DFT results

Crystal  Symmetry  System  experiment  Theory  Volume [Å^3/atom]
BiIn  P4/nmm  -  volume = 29.88 Å³/atom (diffraction)  PBE  31
damiaoite (In2Pt)  -  -  volume = 21.48 Å³/atom (diffraction)  PBE  22
PdLi2P2O7  Imma  ε_[100] = +0.75%, uniaxial  unstrained PdLi2P2O7 (Imma): volume = 11.42 Å³/atom (diffraction)  PET-OMAD-S (machine-learned potential)  13
K2SO3  P-3m1  -  -  r2SCAN  18
SrCu2Sn2  C2/m  -  -  r2SCAN  22
CsCl-type LaMg  -  -  volume = 31.05 Å³/atom (diffraction)  PET-OMat-S (machine-learned potential)  31
LiFeAsO5H  P-1  -  volume = 10.33 Å³/atom (120 K, diffraction)  r2SCAN+U+rVV10  10
Sn4ZnS5  I4/mmm  -  -  PET-OMAD-S (machine-learned potential)  23
Tl2CO3  C2/m  -  -  r2SCAN+rVV10  17
Li3HS  Pm-3m  -  -  r2SCAN+D4  11
RbK3F4  Pm-3m  -  -  PET-OMAD-S (machine-learned potential)  20
MnCrO4H  Pm  -  -  r2SCAN+U  8
Zr2YLiO6  Pmn21  -  -  r2SCAN  13
PdPt2Si  Imma  -  -  r2SCAN  15
RbH2PO2  Imm2  -  RbH2PO2 (Pnma): volume = 16.05 Å³/atom (298 K, diffraction)  HSE06  17
VNbO3F3  C2  -  -  r2SCAN+rVV10  17
VRb3O4  I-42m  -  -  r2SCAN  21
M'-type TaYO4  -  -  volume = 12.25 Å³/atom (diffraction)  MACE-MPA-0+D3(BJ) (machine-learned potential)  12
WPo3O9  P63  -  -  r2SCAN+rVV10  13
TaTiO4  Pc  -  -  r2SCAN+U  11
Heusler Ni2LiGe  -  -  -  r2SCAN  11
HfGdTeI5  P2/m  -  -  r2SCAN  43
CuRu3  P4/mmm  -  -  PBE  13
BiCO2I3  P4/mmm  -  -  r2SCAN+D4  33
SnIn5Np2  P4/mmm  -  -  r2SCAN  25
SnLu2K2O6  Cmcm  -  -  r2SCAN  16
spinel Al2HgSe4  -  -  Al2HgSe4 (I-4): volume = 24.99 Å³/atom (diffraction)  r2SCAN+rVV10  23
ThY2Se4  Cmmm  -  -  r2SCAN+rVV10  27
Pb2CO6Se  R3  -  -  r2SCAN+rVV10  14
Zn3Cu  Cmcm  -  -  r2SCAN  13
AsOBr  C2  -  -  r2SCAN+D4  24
B1 BiY  -  -  -  PET-OMAD-S (machine-learned potential)  30